Simulation summary

According to DFT-r2SCAN, the lanthanum beryllium indium sulfide La3BeInS7 (P63) (at 300 K) has a κph of 1.8 W/(m·K), an isotopically pure lattice thermal conductivity of 1.8 W/(m·K), a κL at 100 nm grain size of 1.2 W/(m·K), a phonon thermal diffusivity of 1.1 mm²/s, a volumetric heat capacity at constant volume of 1.62 MJ/(m³ K) and an anharmonic phonon linewidth as a percentage of phonon frequency (weighted by heat capacity) of 2.6. At the DFT-PBEsol level, a (001)-oriented intermetallic InAl8 surface (I4/mmm) (4.0 Å film) shows a vacuum work function of 4.4 eV. According to DFT-r2SCAN, 1:2 ordered perovskite barium calcium niobate has an energy separation between the two highest valence bands of 0.00 eV. At the DFT-r2SCAN level, intermetallic HfPd5Au6 (Immm) shows a reflectivity at 450 nm of 55 %, a reflectivity at 550 nm of 55 %, a reflectivity at 633 nm of 60 % and a reflectivity at 650 nm of 60 %. According to MACE-MPA-0 (machine-learned potential), Ta5WV4 (P4/mmm) (remark: without LO-TO splitting) has an ω_max(Γ) of 198 cm⁻¹. According to PBEsol+DMFT, intermetallic PtCoGa (C2/m) has a maximum PM-phase persistent d-shell moment of 1.119 μB, a max. instantaneous d moment of 1.670 μB and a quasiparticle mass enhancement of 2.696. At the DFT-r2SCAN level, Cd1 Hf1 O8 P2 (C2/m) shows an effective mass of electrons of 0.65 m₀. Experimentally, AgAlS2 (I-42d) has a band gap of 3.19 eV (single crystal, 300 K, thermoreflectance). At the DFT-HSE06 level, silver aluminium sulfide (P3m1) shows a calculated smallest direct gap of 2.963 eV. According to DFT-r2SCAN, L21 MnCo2As has a magnetisation μ0M of 1.48 T and a P(EF) of 100 %. At the DFT-r2SCAN level, intermetallic Ru3Rh5 (Pmm2) shows a shear elastic modulus of 133 GPa, a Young's modulus of elasticity of 348 GPa, a Poisson ratio of 0.31, a D_calc of 12.4 g/cm³, a bulk modulus of 301 GPa and an AU of 0.34. At the DFT-HSE06 level, the cesium iron scandium telluride CsFeScTe3 (P21/m) shows a calculated Eg of 1.0 eV. According to MACE-MPA-0+D3(BJ) (machine-learned potential), BiSbTe2I2 (Pm) has a lowest Γ-point phonon frequency excluding acoustic modes (imaginary reported as negative) of 46.26 cm⁻¹. According to a dielectric-dependent hybrid + SOC, β-Al0.25In0.25Ga1.5O3/β-AlGaO3 on β-Ga2O3(010) has a conduction band offset (β-AlGaO3 relative to β-Al0.25In0.25Ga1.5O3) of 1.102 eV, a calculated bandgap of β-Al0.25In0.25Ga1.5O3 of 5.016 eV and a calculated bandgap of β-AlGaO3 of 6.116 eV. According to DFT-r2SCAN, SrInGe (Pnma) has a 5s orbital population per In atom (occupied states) of 1.3, a barycentre of the filled part of the In 5s band referenced to the Fermi energy of -5.51 eV, a 5p orbital population per In atom (occupied states) of 2.1, a barycentre of the filled part of the In 5p band referenced to the Fermi energy of -3.38 eV, a 4s orbital population per Ge atom (occupied states) of 1.5 and a barycentre of the filled part of the Ge 4s band referenced to the Fermi energy of -8.29 eV. According to DFT-r2SCAN, Nb10Si3B3 (Fmm2) has a shear elastic modulus of 155 GPa, a Young's modulus of elasticity of 377 GPa, a Poisson ratio of 0.22, a D_calc of 7.39 g/cm³, a bulk modulus of 222 GPa and an AU of 0.04. According to DFT-r2SCAN, the samarium iridium boride SmIr2B2 (Fddd) has a second-order elastic constant C44 of 42.5 GPa, a second-order elastic constant C55 of 104 GPa and a second-order elastic constant C66 of 68.1 GPa. According to DFT-r2SCAN, a random substitutional alloy of Y3Ga0.5Al0.5C (Pm-3m) has a volume per atom of 23 Å3/atom. According to DFT-r2SCAN, glassy Fe2Ni2B (remark: a learned potential made the glass) has a material density of 7.83 g/cm³. At the Boltzmann equation in r2SCAN+U level, the magnesium cobalt oxide MgCoO2 (P21/m) (remark: without scattering by spins) shows a κL,max/κL,min at 300 K from the r²SCAN+U phonon BTE of 1.47, a κ_lat along the lowest-conductivity axis (T = 300 K, BTE, r²SCAN+U) of 12.16 W/(m·K) and an average lattice thermal conductivity at 300 K (r2SCAN+U) of 14.5 W/(m·K). At the PET-OMAD-S+D3(BJ) (machine-learned potential) level, Bi2 Ge3 O9 (P63/m) (-2.4% biaxial strain in the (11-20) plane) shows an energy relative to the unstrained structure of 6.710 meV atom⁻¹ and an average in-plane stress (tensile positive) of -3.147 GPa. According to DFT-r2SCAN, the zinc palladium scandium oxide ZnPdScO4 (C2/c) has a square root of the per-axis mean-square displacement (MSD) of Zn at 0 K of 0.041 Å, a square root of the per-axis mean-square displacement (MSD) of Pd at 0 K of 0.032 Å, a square root of the per-axis mean-square displacement (MSD) of Sc at 0 K of 0.042 Å and a square root of the per-axis mean-square displacement (MSD) of O at 0 K of 0.054 Å. At the HSE12 level, intermetallic Rh5Al3 (Cmmm) (-1% biaxial strain in the (010) plane) shows a calculated Eg of 0.0 eV. At the DFT-r2SCAN level, intermetallic Ag6ZnGa8 (R-3) shows a volume-specific absorption cross-section σ_abs/V of a small sphere in H₂O (400–700 nm) of 8.6 μm²/μm³ and a volume-specific absorption cross-section σ_abs/V of a small sphere in H₂O (700–1350 nm) of 2.4 μm²/μm³. At the r2SCAN+rVV10 with HSE06 band edges level, Fm-3m NaF(100) on Pnma AlO2H(100), fit 2 shows a valence band offset (NaF relative to AlO2H) of -1.40 eV and a conduction band offset (NaF relative to AlO2H) of -0.411 eV. According to GAM, intermetallic Ti5W (P4/mmm) has a formation enthalpy of 0.1 eV per atom. At the DFT-r2SCAN level, intermetallic ZrCuZnSn (Pmmm) shows a position of the reflectivity dip of 670 nm and a R_min at the reflectivity dip of 45 %. According to DFT-r2SCAN, ZrNiPdAl5 (I4mm) has a ħω_p of 3.88 eV, an RMS Fermi velocity of 6.30 ×10⁵ m/s, a λ × ρ0 of 21.6 ×10⁻¹⁶ Ω m², a minimum plasma frequency of 2.57 eV, a Drude plasma energy (maximum over directions) of 4.39 eV and a resistivity–mean free path product along the best axis of 17.1 ×10⁻¹⁶ Ω m². At the DFT-PBEsol level, intermetallic NiAgIn4 (P4/mmm) shows a lowest Γ-point phonon frequency excluding acoustic modes (imaginary reported as negative) of 73.44 cm⁻¹. According to DFT-HSE06, the barium promethium protactinium arsenide Ba2PmPaAs4 (P2/m) (remark: 4f levels left out) has a calculated direct band gap of 0.51 eV. According to r2SCAN+rVV10, Hf18.8Y12.4Zr6.4O48.6N13.7 glass (remark: a learned potential made the glass; this method failed its lab check; its conductivities tend to be low) has a κAF(600 K) of 0.979 W/(m·K). According to r2SCAN+rVV10, titanium bismuth oxide glass (Ti0.69Bi0.31O1.845) (remark: a learned potential made the glass; this method failed its lab check; its conductivities tend to be low) has a harmonic Allen-Feldman heat conductivity at 300 K of 0.888 W/(m·K) and a thermal diffusivity coefficient at 300 K of 0.363 mm²/s. At the HSE06 + SOC level, electrons in Zn4BeS5 (I-4m2) shows a peak thermoelectric power factor per relaxation time at 300 K of 3.5 ×10¹⁰ W/(m K² s), a peak thermoelectric power factor per relaxation time at 600 K of 12 ×10¹⁰ W/(m K² s) and a peak thermoelectric power factor per relaxation time at 900 K of 23 ×10¹⁰ W/(m K² s).